Sn(CH₃)₂(SCN)₂ (Pmmn, orthorhombic) by r2SCAN+rVV10 shifted to the HSE06 gap => refractive index at 589 nm for light polarized along a 1.72, b-axis refractive index at 589 nm 1.81, c-axis refractive index at 589 nm 2.15
Mo₂Nb₂Ta₃ (R3̄m, rhombohedral) by DFT-r2SCAN => absorptive part of the interband relative permittivity at 0.5 eV 86, absorptive part of the interband relative permittivity at 0.75 eV 57, absorptive part of the interband relative permittivity at 1 eV 33, absorptive part of the interband relative permittivity at 1.25 eV 22, absorptive part of the interband relative permittivity at 1.5 eV 21, absorptive part of the interband relative permittivity at 2 eV 23
RhSc₆O₁₂ (R3̄, rhombohedral) by DFT-r2SCAN => net magnetic moment μ 0.0 μB per atom
Cd₂SeS (P4̄m2, tetragonal), Nd_Cd defect by DFT-HSE06 (remark: 4f levels left out) => (+/0) thermodynamic transition level above the valence band edge 1.74 eV, (+/0) thermodynamic transition level below the conduction band edge 0.02 eV
Hf5Sn3 (P63/mcm) by DFT-PBE => formation energy -0.4 eV atom⁻¹
CrCo₂Te₆ (R3, rhombohedral) by DFT-r2SCAN => density of states at the Fermi level with spin-orbit coupling 0.64 per eV per atom
InZnAgTe₃ (Cm, monoclinic), In_Zn defect by DFT-HSE06 => (+/0) thermodynamic transition level above the valence band edge 1.01 eV, (+/0) thermodynamic transition level below the conduction band edge 0.01 eV
AlNiV (Cmcm, orthorhombic) by PBEsol+DMFT at 600 K with a fixed double counting, paramagnetic => paramagnetic DMFT band gap 0.0 eV, DMFT mass enhancement 1.31, DMFT Sommerfeld coefficient C_el/T per formula unit 7.9 mJ/(mol K²), maximum DMFT instantaneous local moment √⟨m_z²⟩ 1.90 μB, maximum single-axis long-lived local moment of the paramagnetic phase from DMFT 0.30 μB
SnPbGeCl₆ (P4₂nm, tetragonal), 119Sn nuclear gamma resonance (NGR) spectrum by r2SCAN+rVV10 => chemical isomer shift of tin relative to SnO₂ or CaSnO₃ 4.35 mm/s, Mössbauer quadrupole splitting of tin -0.20 mm/s, zz component of the Sn electric-field-gradient tensor in its principal axis system 2.17 ×10²¹ V/m², tin electric field gradient (EFG) asymmetry parameter 0.85
NaInO2 (R-3m) by AMSET without the carriers' screening of phonons (r2SCAN's bands fitted to HSE06's, with spin-orbit coupling) => hole mobility at 600 K (AMSET) 1 cm²/Vs, peak thermoelectric power factor (PF) for holes calculated with AMSET at 600 K 8.1 μW/(cm K²), S (AMSET, p = 10¹⁹ cm⁻³, T = 600 K) 663 μV/K, dimensionless figure of merit at 600 K, optimized over hole concentration, for an assumed phonon thermal conductivity 0.45, AMSET-calculated p-type mobility at 600 K along the axis with the second-highest mobility 1 cm²/Vs, polar optical phonon scattering rate of holes in the pure crystal at 600 K 643.2 per ps
CdMgSe₂ (Pmc2₁, orthorhombic) by r2SCAN+rVV10 and r2SCAN => largest squared electromechanical coupling factor for thickness-shear vibration 4.4 %, max. e31,f (clamped film) 0.38 C/m², maximum piezoelectric energy-harvesting figure of merit (FOM) 1.9 GPa
BaSrC₂O₆ (C2/c, monoclinic) by DFT-r2SCAN => electron effective mass m* 1.10 m_0
Pt₈Ti₈Si₇As (F4̄3m, cubic) by DFT-PBEsol => net magnetic moment μ 0.0 μB per atom
P63/mmc Ti3AlC2(0001) on Immm Sr2PdO3(001) by r2SCAN+rVV10 => minimum atom–atom distance between film and substrate 2.02 Å, dipole potential step across the interface 2.02 eV
Sr2Rh2Ge (Fdd2) by DFT-r2SCAN => absorptive part of the interband relative permittivity at 0.5 eV 44, absorptive part of the interband relative permittivity at 0.75 eV 36, absorptive part of the interband relative permittivity at 1 eV 23, absorptive part of the interband relative permittivity at 1.25 eV 16, absorptive part of the interband relative permittivity at 1.5 eV 16, absorptive part of the interband relative permittivity at 2 eV 14
corundum-type V₂O₃ (R3̄c, rhombohedral), biaxially strained by -3.6% in the (101̄0) plane, cell otherwise fixed by PBEsol+DMFT => largest persistent d-electron local moment in the paramagnet 1.373 μB, maximum instantaneous local moment of a d shell 1.975 μB, quasi-particle mass in units of the bare band mass 3.832
WMnLaSrO₆ (I4̄, tetragonal) by DFT-HSE06 => calculated electronic band gap 1.4 eV
FeMg₁₄CuO₁₆ (Pmmm, orthorhombic) by r2SCAN+U => zz component of the Cu electric-field-gradient tensor in its principal axis system 9.99 ×10²¹ V/m², copper electric field gradient (EFG) asymmetry parameter 0.65, absolute value of eQV_zz/h at the copper nucleus 53.1 MHz, highest Cu NQR frequency 28.4 MHz, zz component of the Fe electric-field-gradient tensor in its principal axis system 9.31 ×10²¹ V/m², iron electric field gradient (EFG) asymmetry parameter 0.15
Sn₄PdPt (P4/mmm, tetragonal), Pdᵢ⁰ defect, cell size N_atoms = 24 by DFT-PBEsol => DOS within ~0.4 eV of E_F 0.423 states/eV per atom
C₆H₁₅Cl₂N (P1̄, triclinic) by r2SCAN+rVV10 => electron effective mass m* 4.90 m_0
Zn3TeO6 (C2/c) by DFT-r2SCAN => convex hull distance ΔE_hull 6 meV atom⁻¹, energy of cohesion 3.84 eV atom⁻¹, mass density 6.15 g/cm^3, formation energy E_f calculated with spin–orbit coupling (SOC) -1.459 eV atom⁻¹
Ir₂S₃ (Pbcn, orthorhombic), Sᵢ defect by r2SCAN with HSE06 band edges => (2+/+) thermodynamic transition level above the valence band edge 0.56 eV, (2+/+) thermodynamic transition level below the conduction band edge 1.22 eV, (+/0) thermodynamic transition level above the valence band edge 0.62 eV, (+/0) thermodynamic transition level below the conduction band edge 1.16 eV
AuYOTe (P4/nmm, tetragonal) by DFT-r2SCAN => zz component of the Te electric-field-gradient tensor in its principal axis system 42.9 ×10²¹ V/m², tellurium electric field gradient (EFG) asymmetry parameter 0.00
SrN₂O₆ (Pa3̄, cubic), V_Sr defect by r2SCAN with HSE06 band edges => (+/0) thermodynamic transition level above the valence band edge 1.08 eV, (+/0) thermodynamic transition level below the conduction band edge 4.80 eV, (-/2-) thermodynamic transition level above the valence band edge 3.48 eV, (-/2-) thermodynamic transition level below the conduction band edge 2.40 eV
RuWTa₂ (Fm3̄m, cubic) by DFT-r2SCAN => second-largest principal plasma energy ħω_p as a fraction of the largest 1, integrated solar absorptance A_sol of an optically flat surface 38 %, daylight transmittance at a film thickness of 10 nm 10 %, −ε′/ε″ (633 nm) 0.00, spectral reflectance at 633 nm 66 %, polarised reflectance contrast ΔR at 633 nm 0 points
AlTi₃C₂ (P6₃/mmc, hexagonal) by vdW-DF2 => isotropic shear modulus 114 GPa, isotropic Young's modulus 270 GPa, effective isotropic Poisson ratio 0.180, C11 314 GPa, C12 65.6 GPa, C13 60.2 GPa [experiment: shear modulus 124 GPa (295 K, pulse-echo ultrasound), Young's modulus 297 GPa, Poisson's ratio 0.2]
Sr2ZnAsP (Cmc21) by r2SCAN+rVV10 => G 30.8 GPa, elastic modulus (E) 77.0 GPa, Poisson ratio 0.25, mass density 4.45 g/cm^3, K 50.5 GPa, elastic anisotropy index Aᵁ 0.52
P-3m1 TiSe2(0001) on C2/m BiSe2(100) by r2SCAN+rVV10 with HSE06 band edges (remark: this method failed a lab check: a barrier's change between two metals on one substrate) => p-type SBH 0.234 eV
HfY₃Na₃Se₈ (R3̄m, rhombohedral) by r2SCAN+rVV10 => VB1–VB2 splitting 0.00 eV
SiGe₃ covered by a-B₂O₃ by DFT-r2SCAN (remark: a learned potential made the glass; this method failed its lab check) => insulator density 1.553 g/cm^3, electronic dielectric constant of the gate insulator 1.930
IrCo₃ (Pmmn, orthorhombic) by DFT-r2SCAN => N(E_F) 0.76 per eV per atom
Cd₂BiNaCl₈ (P2/m, monoclinic) by r2SCAN+rVV10 => Cd–Cl nearest-neighbor distance 2.57 Å, Bi–Cl nearest-neighbor distance 2.70 Å, Na–Cl nearest-neighbor distance 2.73 Å